First-principles data

BaPtSi3 [I4mm]
functional: anisotropic Eliashberg theory in PBEsol
superconducting transition temperature from anisotropic Eliashberg theory: 1.1 K
expt.: superconducting temperature = 2.25 K (on a polycrystal)

CaHg2 [P6/mmm]
functional: anisotropic Eliashberg theory in PBEsol
superconducting transition temperature from anisotropic Eliashberg theory: 0.6 K

SrPdP [P63/mmc]
functional: anisotropic Eliashberg theory in PBEsol
superconducting transition temperature from anisotropic Eliashberg theory: 1.3 K

La2Cu2Cd [P4/mbm]
functional: anisotropic Eliashberg theory in PBEsol
superconducting transition temperature from anisotropic Eliashberg theory: 2.3 K